compound	space group	system	functional	remark	result	lab value
lithium iron sulfide LiFeS$_2$	P1, no. 1	-	r2SCAN	-	highest magnetic moment on any atom 3.50 μB; spontaneous magnetization 0.00 T; energy gain of the FM state over the most stable alternative spin configuration -393 meV per magnetic atom	-
CALYO (CaYAlO$_4$)	I4mm, no. 107	-	r2SCAN	-	crystal density 4.68 g/cc; energy above the convex hull of competing phases 16 meV per atom	-
Ge$_5$Si	Imm2, no. 44	+1.5% biaxial strain parallel to (001)	r2SCAN	-	frequency of the lowest Γ-point optical mode (negative values denote imaginary frequencies) 86.78 1/cm	-
strontium cadmium germanide SrCd$_2$Ge$_2$	I4/mmm, no. 139	-	PBEsol	-	unit-cell parameter a 4.469 Å; c-axis lattice parameter 11.68 Å; crystal density 6.520 g/cc; average distance from each atom to its closest neighbor 2.803 Å	a = 4.56, c = 11.63 Å (diffraction), density = 6.28 g/cm³ (ThCr2Si2 type, X-ray density, X-ray diffraction)
potassium sodium sulfide KNaS$_2$	P6$_3$/mmc, no. 194	-	r2SCAN	-	crystal density 1.96 g/cc; energy above the convex hull of competing phases 19 meV per atom; cohesive energy 3.01 eV atom⁻¹	-
B$_2$S$_2$Ti$_3$	P$\bar{6}$m2, no. 187	-	PBE	-	formation energy from the elements -1.28 eV atom⁻¹	-
AuIn$_2$ intermetallic	Fm$\bar{3}$m, no. 225	ε_[110] = +1%, uniaxial	PBEsol	-	crystal density 10.12 g/cc; average distance from each atom to its closest neighbor 2.827 Å; shortest center-to-vertex distance in the In coordination polyhedron 2.827 Å; longest In–neighbour distance in the first coordination sphere 2.839 Å; mean transverse normal strain -0.318 %	unstrained AuIn2 (Fm-3m): density = 10.3 g/cm³
tungsten molybdenum carbide WMoC	I4$_1$md, no. 109	-	PET-OMat-S (machine-learned potential)	-	frequency of the lowest Γ-point optical mode (negative values denote imaginary frequencies) 94.58 1/cm	-
tungsten molybdenum sulfide WMo$_2$S$_6$	Cm, no. 8	atomically thin sheet, 1L nanosheet	PET-OMAD-S+D3(BJ) (machine-learned potential)	-	cleavage energy E$_{cl}$ 0.89 J/m²	-
beryllium thorium fluoride BeThF$_6$	Fm$\bar{3}$m, no. 225	-	r2SCAN	-	crystal density 4.66 g/cc; energy above the convex hull of competing phases 217 meV per atom; cohesive energy 5.75 eV atom⁻¹	-
manganese iron technetium oxide MnFe$_2$TcO$_6$	P$\bar{1}$, no. 2	-	r2SCAN+U	-	crystal density 5.60 g/cc; energy above the convex hull of competing phases 36 meV per atom	-
Heusler AlPd$_2$Sc	Fm$\bar{3}$m, no. 225	-	PBEsol	-	formation energy from the elements -0.95 eV atom⁻¹	-
cadmium zinc sulfide CdZnS$_2$	P$\bar{4}$m2, no. 115	-	GW (G0W0 from PBE)	-	calculated band-gap energy 2.30 eV	-
TiRu$_3$Al$_2$ intermetallic	P$\bar{3}$m1, no. 164	-	PET-OMAD-S (machine-learned potential)	-	frequency of the lowest Γ-point optical mode (negative values denote imaginary frequencies) 162.0 1/cm	-
rock-salt barium sulfide	-	-0.8% biaxial strain parallel to (110)	PBEsol	-	static relative permittivity 14.3	unstrained BaS (Fm-3m): static permittivity = 11.3
NbO2Cl	Pnma	-	PBE+D3, of the electrons alone, at long wavelengths	-	index of refraction 2.056; optical anisotropy Δn 0.072	-
D022 vanadium trialuminide	-	+2% biaxial strain parallel to (001)	PW91	doubtful	average DOS within approximately ±0.2 eV of the Fermi level 0.221 states/eV per atom	-
C$_2$SiZr	R3m, no. 160	-	r2SCAN	-	mean atomic volume 13.4 Å3/atom	-
Cl$_2$PdTe$_6$	P2$_1$/c, no. 14	-	r2SCAN+rVV10	-	formation energy from the elements -0.27 eV atom⁻¹	-
hexagonal close-packed yttrium	-	+1.5% biaxial strain parallel to (0001)	AM05	-	frequency of the lowest Γ-point optical mode (negative values denote imaginary frequencies) 93.71 1/cm	-
β-lead(II) fluoride	-	pressure: 5 GPa	PBE0@PBE	-	calculated minimum direct band gap 6.523 eV	PbF2 (cubic, Fm-3m) at ambient pressure: band gap = 5.0 eV
sodium copper iron selenide NaCuFe$_2$Se$_4$	P2$_1$, no. 4	-	r2SCAN	-	mean atomic volume 23.5 Å3/atom	-
beryllium palladium sulfide Be$_2$PdS$_3$	P4$_2$/mmc, no. 131	-	r2SCAN	-	calculated smallest direct gap 1.38 eV	-
Sc3AlN4	Cmmm	-	r2SCAN	-	formation energy from the elements -1.90 eV atom⁻¹	-
bismuth telluroiodide (BiTeI)	P3m1, no. 156	-	HSE06	-	calculated band-gap energy 1.60 eV	band gap = 0.36 eV (trigonal polar layered, optical spectroscopy)
As$_2$Pt$_4$Se$_3$Sn$_3$	R3, no. 146	-	r2SCAN	-	formation energy from the elements -0.60 eV atom⁻¹	-
actinium nitride (AcN)	P6$_3$mc, no. 186	-	HSE06	-	formation energy from the elements -1.12 eV atom⁻¹	-
magnesium gallium bromide MgGa$_2$Br$_8$	P$\bar{3}$, no. 147	-	r2SCAN+rVV10	-	formation energy from the elements -1.09 eV atom⁻¹	-
AgNa$_2$S$_3$Sb	Cm, no. 8	-	r2SCAN	-	crystal density 3.68 g/cc; energy above the convex hull of competing phases 43 meV per atom; cohesive energy 3.09 eV atom⁻¹	-
iron osmium oxide FeOsO$_4$	P2/c, no. 13	-	r2SCAN+U	-	spontaneous magnetization 0.37 T; energy gain of the FM state over the most stable alternative spin configuration 10.7 meV per magnetic atom	-
F$_6$H$_8$KMoN$_2$	Fm$\bar{3}$m, no. 225	-	r2SCAN	the magnetic order is undecided	net spin moment 0.17 μ_B/atom	-
BrCLa$_2$N$_3$	Cmmm, no. 65	-	r2SCAN	-	mean atomic volume 18.8 Å3/atom	-